crystal, symmetry, functional, remark, ΔEf [eV/atom], measured
W3BC3, "Imm2, orthorhombic", r²SCAN, -, 0.8, -
Ba4MgS5, R-3m, r²SCAN, -, -2.2, -
ScCr2Si2, "I4/mmm, tetragonal", MACE-MPA-0 (machine-learned potential), not the ground state, -0.4, -
CaThN2, "I41/amd, tetragonal", r²SCAN, -, -1.6, -
ScMgPdAg, "F-43m, cubic", r²SCAN, -, -0.5, -
Cu6SnWS8, "F-43m, cubic", r²SCAN, -, -0.5, -
NiPt4Zn3, "I4/mmm, tetragonal", r²SCAN, -, -0.5, -
La6Ag2O, "P21/c, monoclinic", r²SCAN, -, -0.8, -
Ni12MgSi3, "P4/mmm, tetragonal", GGA-PBEsol, -, -0.4, -
LaMgNi2P2, "P-3m1, trigonal", r²SCAN, -, -1.0, -
MgAuF5, "P-1, triclinic", r²SCAN, -, -2.3, -
rock-salt calcium sulfide, "Fm-3m, cubic", MS2, -, -2.3, formation enthalpy -480 kJ/mol (298 K)
Sc3FeC4, "Immm, orthorhombic", r²SCAN, -, -0.5, -
Au3Zn (R2), -, r²SCAN, -, -0.1, -
Fe8C, "I4/mmm, tetragonal", r²SCAN, -, 0.1, -
SrNbO3, "Imma, orthorhombic", LDA, doubtful: it includes the strain energy of another functional's geometry, -3.2, -
MoSe2 (molybdenum diselenide), "P31m, trigonal", r2SCAN+rVV10, -, -0.6, "MoSe2 (P63/mmc): formation enthalpy -234.4 kJ/mol (298 K, fluorine combustion calorimetry)"
Chevrel-phase Mo3S4, -, r²SCAN, -, -0.8, -
Hf3Ni2Zn3, "P-62m, hexagonal", r²SCAN, -, -0.4, -
cubic Laves phase UOs2, -, r²SCAN, -, -0.1, -
Ba2PtAu, "P21/m, monoclinic", r²SCAN, -, -0.8, -
Pt5Pd3, "R-3m, rhombohedral", HSE, doubtful: it includes the strain energy of another functional's geometry, -0.1, -
Ti5Os2O2, P4/mmm, r²SCAN, -, -1.6, -
Sr2Au3Ga4Sb, "P-4m2, tetragonal", r²SCAN, -, -0.6, -